monoclinic C2H10Cl2N2 (space group P2_1/c, #14); r2SCAN+rVV10; shear modulus G 8.6 GPa; Young modulus 22.8 GPa; Poisson's ratio σ 0.32; theoretical density 1.51 g cm⁻³; hydrostatic bulk modulus 20.9 GPa; universal anisotropy factor A_U 0.57
monoclinic RbNaLiTlF6 (space group C2/c, #15); derived from HSE06, and from the study of self-trapping (r2SCAN, with the carrier's self-interaction removed), with any spin-orbit correction; computed electron polaron level relative to the valence band maximum, with any spin-orbit correction to E_g 2.12 eV
Na2Ir(OH)6 (space group P-1); r2SCAN+rVV10; C24 -8.6 GPa; C25 -1.2 GPa; C26 -7.6 GPa; C34 0.1 GPa; C35 -9.5 GPa; C36 -3.1 GPa
cubic Tl4CdPu3O12 (space group Im-3m, #229); r2SCAN+U; E above hull 182 meV/atom; theoretical density 9.76 g cm⁻³
monoclinic K3Co12Ge2As34 (space group C2/m, #12); r²SCAN; theoretical density 6.83 g cm⁻³; E_hull (compound itself excluded from the hull) 13 meV/atom; cohesive energy of the solid 3.53 eV atom⁻¹; N(E_F) 0.21 per eV per atom
Sn4CGe3 (space group P-4m2); HSE06; N(E) within ~0.2 eV of E_F 0.038 states/eV per atom
BaZnP2O7 (space group P-1); r²SCAN; m_e* 0.55 mₑ
MgIrF6 (space group R-3); r2SCAN shifted to the HSE06 gap; computed absorption edge offset above E_g 0.08 eV; direct absorption onset at α = 10 μm⁻¹ 2.21 eV; direct absorption coefficient at 589 nm 0.00 per μm; ideal PCE at 0.5 μm absorber thickness (direct transitions only) 6.3 %
monoclinic C2H5NaO6P2Zn (space group P2_1/c, #14), Cl_O center, site 4e at 0.38 0.54 0.08; r2SCAN+rVV10 with HSE06 band edges; (+/-) transition level above the valence band 3.91 eV; (+/-) transition level below the conduction band 2.67 eV
cubic Lu3GaN (space group Pm-3m, #221); vdW-DF2; N(E) within ~0.2 eV of E_F 0.401 states/eV per atom
monoclinic TaBr4F6 (space group P2_1/c, #14); r2SCAN+rVV10; magnitude of m_s(Br) with SOC 0.15 μB; total spin magnetic moment with spin-orbit coupling 0.97 μB per formula unit
trigonal Hf2CoCuGe2 (space group P3m1, #156); HSE06; computed bandgap 0.00 eV
rhombohedral PbNi(SeO4)2 (space group R-3, #148); r2SCAN+U; 300 K effective density of valence-band states N_V 6.7e+20 cm^-3; E(VB) − E(VB−1) in the spin channel of the valence-band maximum 0.01 eV; energy spacing ΔE between the α- and β-spin valence-band tops 0.19 eV
rhombohedral Sr7CaAs4 (space group R3m, #160); r²SCAN; lowest Γ-point phonon frequency excluding acoustic modes (imaginary reported as negative) 51.21 1/cm
CaTe (space group F-43m); AFQMC; bulk modulus B 29 GPa [experiment: CaTe (Fm-3m): bulk modulus 41.8 GPa (high-pressure X-ray diffraction)]
monoclinic La5BiTe5 (space group C2/m, #12); r2SCAN+rVV10; La 5d electron count per atom (filled states) 2.0; La 4f electron count per atom (filled states) 0.2; E_F-referenced center of mass of the occupied La 4f partial DOS -2.36 eV; Bi 6s electron count per atom (filled states) 1.5; E_F-referenced center of mass of the occupied Bi 6s partial DOS -10.96 eV; Bi 6p electron count per atom (filled states) 3.7
delafossite CuInO2, In_Cu center, in the growth that favours it most; r2SCAN with HSE06 band edges (remark: further charges may be stable); formation energy in the +2 charge state with the Fermi level at the valence band maximum 0.81 eV; formation energy in the +1 charge state with the Fermi level at the valence band maximum 1.32 eV; formation energy in the 0 charge state with the Fermi level at the valence band maximum 2.49 eV
NiCr2S4 (space group C2/m), (20-1) surface, ending in S over Cr, from the bulk band edges; HSE06; surface ionization energy 6.26 eV
LaRhPd (space group Imma), (101) surface, ending in Pd over La; r²SCAN; WF 3.04 eV
orthorhombic Pd2Ag5Al (space group Pbam, #55); r²SCAN; resistivity × MFP, worst axis 18.6 ×10⁻¹⁶ Ω m²
monoclinic Fe3Pt4Ni2 (1 0 0) (space group C2/m, #12), 3.9 Å film; PBEsol+DMFT; long-time d-shell moment in the paramagnet (maximum over sites) 2.949 μB; largest instantaneous d-shell moment m_inst 3.056 μB
rhombohedral Co5Te6 (space group R-3, #148); GGA-PBEsol; N(E) within ~0.4 eV of E_F 0.782 states/eV per atom; VRH shear modulus G 55.40 GPa; isotropic Young's modulus in the Voigt–Reuss–Hill (VRH) scheme 143.2 GPa; elastic stiffness constant C11 196.4 GPa; elastic stiffness constant C12 81.95 GPa; elastic stiffness constant C13 78.15 GPa
tetragonal Sc2AuTl (space group P4/mmm, #123); r²SCAN; E_form -0.62 eV atom⁻¹
β-Ga2O3 (space group C2/m), Li on Ga's site next to Sn on Ga's site; HSE06; pairing energy for (Li_Ga-Sn_Ga)^{••} from Li_Ga^{•} + Sn_Ga^{•} (positive = bound) -0.06 eV; pairing energy for (Li_Ga-Sn_Ga)^{•} from Li_Ga^{×} + Sn_Ga^{•} (positive = bound) 0.20 eV; pairing energy for (Li_Ga-Sn_Ga)^{×} from Li_Ga′ + Sn_Ga^{•} (positive = bound) 0.54 eV; pairing energy for (Li_Ga-Sn_Ga)′ from Li_Ga′′ + Sn_Ga^{•} (positive = bound) 0.97 eV